Computed values

According to hybrid DFT (HSE06), Tl<sub>2</sub>Ca<sub>4</sub>O<sub>6</sub>(CO<sub>3</sub>) (space group Imm2) has a calculated band-gap energy of 2.52 eV.
At the hybrid DFT (HSE06) level, HgPuH<sub>2</sub>Cl<sub>8</sub> (space group P-1) shows a calculated band-gap energy of 2.47 eV.
According to hybrid DFT (HSE06), Ge<sub>2</sub>Si (space group P3m1) (-1.5% (0001) biaxial strain) has a calculated band-gap energy of 0.97 eV.
At the hybrid DFT (HSE06) level, La<sub>3</sub>Sc<sub>2</sub>Si<sub>3</sub>O<sub>9</sub>N<sub>3</sub> (space group R-3c) shows a calculated band-gap energy of 2.64 eV.
According to hybrid DFT (HSE06), TaTe<sub>5</sub> (tantalum telluride) (space group Cmcm) has a calculated band-gap energy of 0.00 eV.
At the r2SCAN+rVV10 level, Ba<sub>2</sub>SeI<sub>2</sub> (space group R-3m) shows a calculated band-gap energy of 3.02 eV.
At the DFT (LDA) level, calcium cyanamide (space group P6<sub>3</sub>/mmc) shows a calculated band-gap energy of 3.40 eV.
According to hybrid DFT (HSE06), Rb2Zn2AsSb (space group P-6m2) has a calculated band-gap energy of 0.31 eV.
According to DFT (LDA), Ti<sub>8</sub>CN (space group Fm-3m) has a calculated band-gap energy of 0.00 eV.
According to hybrid DFT (HSE06), RuPtAs<sub>6</sub> (ruthenium platinum arsenide) (space group C2/m) has a calculated band-gap energy of 0.00 eV.
According to TPSSh, SrMgCl<sub>4</sub> (strontium magnesium chloride) (space group Cmmm) has a calculated band-gap energy of 5.50 eV.
According to DFT (r2SCAN), CuMnNbS<sub>4</sub> (copper manganese niobium sulfide) (space group Imma) has a calculated band-gap energy of 0.00 eV.
According to an optimally tuned hybrid with spin-orbit coupling, Zr<sub>3</sub>SnO<sub>8</sub> (zirconium tin oxide) (space group Fmm2) has a calculated band-gap energy of 5.54 eV.
According to DFT-PBEsol, Th<sub>2</sub>N<sub>2</sub>Se(11-20) (space group P-3m1) (8.0 Å thick) has a calculated band-gap energy of 1.53 eV.
According to DFT (r2SCAN), the Rh-Ir-Cu compound Rh<sub>14</sub>IrCu (space group Amm2) has a calculated band-gap energy of 0.00 eV.
At the hybrid DFT (HSE06) level, CaGaO(BO<sub>3</sub>) (space group Ccc2) shows a calculated band-gap energy of 5.86 eV.
According to hybrid DFT (HSE06), ZnGaF<sub>5</sub> (zinc gallium fluoride) (space group Immm) (uniaxial [100] strain of -1.5%) has a calculated band-gap energy of 6.45 eV.
According to WC, ordered Sn<sub>0.5</sub>Si<sub>0.5</sub>O<sub>2</sub> (space group Cmmm) (+1% (010) biaxial strain) has a calculated band-gap energy of 1.34 eV.
At the B3LYP level, BaMgO2 (space group P3121) shows a calculated band-gap energy of 5.08 eV.
Experiment gives Sr2SnO4 (Cmce) an optical gap of 4.6 eV (roughly, at an unstated temperature, by optical absorption). According to TM, strontium orthostannate (space group Cmce) has a calculated band-gap energy of 3.02 eV.
At the DFT (r2SCAN) level, the Zr-Rh-Zn compound ZrRhZn (space group Cmcm) shows a calculated band-gap energy of 0.00 eV.
According to hybrid DFT (HSE06), BaMgCd<sub>4</sub>P<sub>4</sub> (barium magnesium cadmium phosphide) (space group P-3m1) has a calculated band-gap energy of 1.11 eV.
According to r2SCAN+rVV10, Sb<sub>8</sub>S<sub>3</sub> (space group R-3m) has a calculated band-gap energy of 0.00 eV.
At the optB88-vdW level, Y<sub>2</sub>Si<sub>3</sub>Al<sub>3</sub> (space group Pmmm) shows a calculated band-gap energy of 0.00 eV.
At the hybrid DFT (HSE06) level, MgInAlO<sub>4</sub> (magnesium indium aluminum oxide) (space group Imma) shows a calculated band-gap energy of 4.36 eV.
At the r2SCAN+rVV10 level, SiTeS (space group P2<sub>1</sub>/c) shows a calculated band-gap energy of 2.15 eV.
According to MS-PBEl, Ge3N4 (space group I-43d) has a calculated band-gap energy of 2.07 eV.
At the hybrid DFT (HSE06) level, Ba<sub>3</sub>SrTe<sub>2</sub>O<sub>9</sub> (space group P-3m1) shows a calculated band-gap energy of 0.00 eV.
According to HSE12, CaCuZnGe<sub>2</sub> (calcium copper zinc germanide) (space group I-4m2) has a calculated band-gap energy of 0.00 eV.
According to hybrid DFT (HSE06), Rb<sub>2</sub>Au<sub>2</sub>ZrSe<sub>4</sub> (rubidium gold zirconium selenide) (space group C222) has a calculated band-gap energy of 1.77 eV.
Experimentally, unstrained Cu3Sn (phase not stated) has a band gap of 0 eV (a metal, no gap). At the hybrid DFT (HSE06) level, Cu3Sn (space group P63/mmc) (-1% biaxial strain in the (0001) plane) shows a calculated band-gap energy of 0.00 eV.
At the hybrid DFT (HSE06) level, Rb<sub>2</sub>N<sub>2</sub>Te (space group C2/c) shows a calculated band-gap energy of 2.62 eV.